Simulation summary

Calculations on Ag2TiHf (P21/m, monoclinic) (4 + 4 superlattice) with GGA-PBEsol yield a density of states within about 0.4 eV of the Fermi level of 0.579 states/eV per atom.
Calculations on In6LaBa5 (Immm, orthorhombic) with r²SCAN yield a colour CIELAB (L*) of 81, a colour CIELAB (a*) of -2, a colour CIELAB (b*) of 3 and a colour CIELAB (C*) of 3.
With r²SCAN, we obtain for Ag2SiP2 (I-42d) an electronic permittivity of 12.4, an ionic permittivity of 1.76, a refractive index of 3.53, a birefringence of 0.010, a reflectance below the gap of 0.312 and an electronic polarisability of 17.4 Å³ per formula unit.
With WC, we obtain for Ga2Ba (I41/amd, tetragonal) a volume of 28 Å³/atom.
Calculations on negative charge carriers (e⁻) in OsSc3C4 (C2/m, monoclinic) with HSE06 with spin–orbit coupling yield a Seebeck coefficient at 600 K (doping 1e+18 per cm³) of 24 μV/K, a Seebeck coefficient at 600 K (doping 1e+19 per cm³) of 24 μV/K, a Seebeck coefficient at 600 K (doping 1e+20 per cm³) of 24 μV/K and a Seebeck coefficient at 600 K (doping 1e+21 per cm³) of 18 μV/K.
With PBEsol+DMFT, we obtain for Al4Ir5Mn (P4/mmm, tetragonal) a largest lasting moment of a d shell in the paramagnet of 3.802 μB and a largest instantaneous moment of a d shell of 3.924 μB.
With r²SCAN+rVV10, we obtain for the BePo(110) surface (F-43m, cubic) a surface energy of 0.5 J/m2.
Calculations on In3Pd12Mo (P4/mmm, tetragonal) with r²SCAN yield an electrons per atom (filled shells, Mo 4d) of 5.0, a band centre from the Fermi level (filled shells, Mo 4d) of -3.04 eV, an electrons per atom (filled shells, Pd 4d) of 9.3, a band centre from the Fermi level (filled shells, Pd 4d) of -2.76 eV, an electrons per atom (filled shells, In 5s) of 1.1 and a band centre from the Fermi level (filled shells, In 5s) of -5.92 eV.
Calculations on Sn2CdBeAs4 (I-42m, tetragonal) with r²SCAN+rVV10 yield an elastic constant (C11) of 99.3 GPa, an elastic constant (C12) of 48.1 GPa, an elastic constant (C13) of 49.0 GPa, an elastic constant (C33) of 90.3 GPa, an elastic constant (C44) of 45.8 GPa and an elastic constant (C66) of 46.3 GPa.
With r²SCAN, we obtain for In3Au2 (P63/mmc, hexagonal) a mean energy of a set of vacancies of 0.89 eV.
Calculations on K2Cs2O (Cmcm, orthorhombic) with r²SCAN yield a density of 2.40 g/cm³ and a cohesive energy of 1.75 eV/atom.
With PBE0, we obtain for rock-salt SrO (Fm-3m) an elastic constant C33 of 177 GPa, an elastic constant C44 of 57.4 GPa and an elastic constant C66 of 57.4 GPa. Experiment gives SrO (Fm-3m) a C44 of 55.6 GPa (298 K).
Calculations on chromium on the indium site in In2Ag2Se3S (C2, monoclinic) with r²SCAN+rVV10 with HSE06 band edges yield a unpaired electrons (charge +1) of 2 and a unpaired electrons (charge 0) of 3.
Calculations on ScCsS2 (P63/mmc, hexagonal) (-1.5% uniaxial strain along [1-100]) with DFT-LDA yield a volume of 24 Å³/atom.
Calculations on valence-band holes in TlP5 (Pmc21, orthorhombic) with HSE06 with spin–orbit coupling yield a Seebeck coefficient at 300 K (doping 1e+18 per cm³) of 589 μV/K, a Seebeck coefficient at 300 K (doping 1e+19 per cm³) of 391 μV/K, a Seebeck coefficient at 300 K (doping 1e+20 per cm³) of 205 μV/K and a Seebeck coefficient at 300 K (doping 1e+21 per cm³) of 87 μV/K.
With vdW-DF-cx, we obtain for Ti3Pd4 (I4/mmm) a formation energy of -0.6 eV/atom.
With HSE, we obtain for Li5PS (P63/mmc) a computed least direct gap of 3.14 eV.
With r²SCAN, we obtain for Zn4Au2Ca3 (C2/m, monoclinic) a states at Fermi level with spin-orbit coupling of 0.54 per eV per atom.
With HSE, we obtain for Fe on Sc's site in BiScO3 (R3c) (remark: further charges may be stable) a transition level above valence band (+2/0) of 0.45 eV, a transition level below conduction band (+2/0) of 3.84 eV, a transition level above valence band (0/-1) of 2.75 eV, a transition level below conduction band (0/-1) of 1.54 eV, a transition level above valence band (-1/-3) of 3.94 eV and a transition level below conduction band (-1/-3) of 0.35 eV.
Calculations on argyrodite-type Ag7AsS6 with OFR2 yield a formation energy of -0.1 eV/atom. When it is measured, the formation enthalpy is -201 kJ/mol (by electromotive force measurements).
With r²SCAN+rVV10, we obtain for CoNi2Te3 (P21/m, monoclinic) a mean Bader charge (Ni) of 0.00 e, a mean Bader charge (Co) of 0.32 e and a mean Bader charge (Te) of -0.11 e.
Calculations on Ga2HgBaCl8 (R-3, rhombohedral) with r²SCAN+rVV10 yield a quadrupole coupling size (Ga) of 23.8 MHz and a highest NQR line (Ga) of 11.9 MHz.
Calculations on Mg2Al2Se4S (P-3m1) with r²SCAN+rVV10 yield a mean on site force constant (Mg) of 80 N/m, a mean on site force constant (Al) of 174 N/m, a mean on site force constant (Se) of 132 N/m and a mean on site force constant (S) of 85 N/m.
With r²SCAN shifted to the HSE06 gap, we obtain for NbTeO5 (P1) a refractive index at long wavelengths of 2.26, an electronic permittivity of 5.12, a refractive index at 589 nm of 2.36, a birefringence at long wavelengths of 0.199, a birefringence at 589 nm of 0.240 and a Abbe number of 17.